Computed values

Compound	Symmetry	System	Method	Remark	Result	experiment
TiSb2	I4/mcm	+1.5% biaxial strain in the (001) plane, other dimensions held	GGA-PBEsol	doubtful	resistivity from phonons at 300 K (in the basal plane) 62.06 μΩ cm; resistivity from phonons at 300 K (along c) 40.63 μΩ cm; electron-phonon coupling constant λ 0.105; electrons' mean free path at 300 K 15.85 nm	-
Cs₃Co₃FeO₈	P4̄	-	r2SCAN+U	-	energy above competing phases 44 meV/atom	-
Bi2ClF	C2/m	-	optB86b-vdW	-	formation energy -1.16 eV/atom	-
SrCuScTe₃	Cmcm	-	r²SCAN	-	density 5.71 g/cm³; energy above competing phases -6 meV/atom; cohesive energy 4.06 eV/atom	-
Ga₄Se₃S	Cm	free-standing 2D crystal, 2L	rVV10	-	cleavage energy 0.31 J/m2	-
Ga₃Al₅Sb₈	Cm	neutral Al(Sb) defect (site 6 of 6), 32-atom cell, chemical potentials of the pure elements	r²SCAN	doubtful	formation energy 1.92 eV	-
K₂MgH₄	I4/mmm	-	HSE06+D3	-	magnetic moment 0.00 μB/atom	-
RbOH·2H₂O	I4mm	-	r2SCAN+D3	-	formation energy -1.24 eV/atom	RbOH(H2O)2 (phase not stated): formation enthalpy -250.8 kcal/mol (298 K)
LaLuO3	P21/m	-	HSE06	-	calculated least direct gap 5.64 eV; density 8.28 g/cm³	LaLuO3 (Pnma): optical gap 5.6 eV (at an unstated temperature, on a single crystal)
CuCoSe₂Br₄	Fdd2	-	r2SCAN+rVV10	-	energy above competing phases 72 meV/atom	-
NaGe₂HO	P3̄m1	-	r2SCAN+rVV10	-	magnetic moment 0.00 μB/atom	-
hexagonal close-packed Zn	-	at a pressure of 10 GPa	r²SCAN	-	density of states within about 0.2 eV of the Fermi level 0.197 states/eV per atom; mean Fermi velocity 11.76 10⁵ m/s; Drude plasma energy (mean over directions) 8.195 eV; Drude plasma energy (in the basal plane) 7.398 eV; Drude plasma energy (along c) 9.593 eV; resistivity times mean free path, ρλ (mean over directions) 10.26 10⁻¹⁶ Ω m²	Zn (P63/mmc) at ambient pressure: plasma energy 10 eV
HfZr₂NbN₄	P6̄m2	-	GGA-PBEsol	without LO-TO splitting	highest zone-center phonon 658 cm-1	-
La₂ThO₄Te	P4/nmm	-	r²SCAN	-	density 7.53 g/cm³; energy above competing phases 13 meV/atom; cohesive energy 7.05 eV/atom	-
KAcO2	R-3m	-	r2SCAN+rVV10	-	lowest optical vibration 85 cm⁻¹; highest vibration at Γ, with the longitudinal shift 469 cm⁻¹; total width of the hyperbolic ranges 129 cm⁻¹; lowest polar vibration 85 cm⁻¹	-
Mg₃Zn₅S₈	Pm	-2% (100) biaxial strain	r²SCAN	-	electron effective mass 0.22 m_e	-
CsMg2Zn2P3	P4/mmm	-	r²SCAN	-	density 3.62 g/cm³; energy above competing phases 42 meV/atom; cohesive energy 2.75 eV/atom	-
TlIF	C2/m	-	rev-vdW-DF2	-	density 6.11 g/cm³; energy above competing phases 34 meV/atom	-
AlSb	-	+3% (001) biaxial strain	GGA-PBEsol	-	bulk modulus 47 GPa	unstrained AlSb (F-43m): bulk modulus 56 GPa
LiPtAs	P4/nmm	-	r²SCAN	-	volume 16.5 Å³/atom	-
ZnC₂N₃	C2/m	-	r2SCAN+rVV10	-	lowest optical vibration 41 cm⁻¹; highest vibration at Γ, with the longitudinal shift 2340 cm⁻¹; total width of the hyperbolic ranges 223 cm⁻¹; lowest polar vibration 90 cm⁻¹	-
YCrI	P3̄m1	double counting: following, kelvin: 600	PBEsol+DMFT at 600 K, paramagnetic	-	paramagnet's gap by DMFT 0.0 eV; mass enhancement by DMFT 2.3; electronic heat capacity coefficient γ by DMFT, per formula unit 10.2 mJ/(mol K²); paramagnet's largest lasting local moment along one axis by DMFT 1.4 μB; largest instantaneous local moment along one axis by DMFT 2.54 μB	-
CdPb	P4/mmm	-	r²SCAN	-	volume 26.9 Å³/atom	-
RuCu	P-6m2	-	r²SCAN	doubtful	resistivity from phonons at 300 K (in the basal plane) 15.11 μΩ cm; electrons' mean free path at 300 K 3.435 nm	-